{"compound": "MgSc2Zn", "space_group": "Fm-3m", "method": "SevenNet-l3i5 (machine-learned potential)", "remark": "without LO-TO splitting", "top zone-centre optical mode [cm^-1]": 225}
{"compound": "TaS2", "space_group": "P63/mmc", "method": "r²SCAN+rVV10", "remark": "has imaginary modes; without LO-TO splitting", "top zone-centre optical mode [cm^-1]": 397, "experiment": "highest zone-centre phonon = 400 cm⁻¹ (2H, Raman spectroscopy)"}
{"compound": "Cd3N2", "space_group": "C2/m", "method": "PET-MAD-S 1.6 (machine-learned potential)", "remark": "without LO-TO splitting", "top zone-centre optical mode [cm^-1]": 481}
{"compound": "BeCu2SiTe4", "space_group": "I-42m", "method": "PBEsol", "remark": "without LO-TO splitting", "top zone-centre optical mode [cm^-1]": 470}
{"compound": "Sn3Si4C3", "space_group": "R3m", "method": "PET-OMat-S (machine-learned potential)", "remark": "without LO-TO splitting", "top zone-centre optical mode [cm^-1]": 815}
{"compound": "TaIrRhZn", "space_group": "I-4m2", "system": "uniaxial strain ε = +0.75% along [001]", "method": "HSE06", "remark": "without LO-TO splitting", "top zone-centre optical mode [cm^-1]": 209}
{"compound": "AgAu2InBi2", "space_group": "P-4m2", "method": "SevenNet-0 (machine-learned potential)", "remark": "without LO-TO splitting", "top zone-centre optical mode [cm^-1]": 107}
{"compound": "V2RhPd", "space_group": "P4/mmm", "method": "PET-OMat-S (machine-learned potential)", "remark": "without LO-TO splitting", "top zone-centre optical mode [cm^-1]": 290}